As measured, Gd6FeBi2 (P-62m, 9 atoms per cell, 135 K, diffraction) is found to have a conventional cell volume of 254 Å³.
Er2BaNiO5 (orthorhombic Haldane spin-chain, Immm, Z = 2, 30 K, powder XRD Rietveld) was studied experimentally, and its conventional cell volume equals 242 Å³.
TmCrO3 (Pnma, 20 atoms per cell, powder XRD) was studied experimentally, and its conventional cell volume equals 216 Å³.
As measured, MgAlH4O2F5 (Imma, 52 atoms per cell, diffraction) is found to have a conventional cell volume of 485 Å³.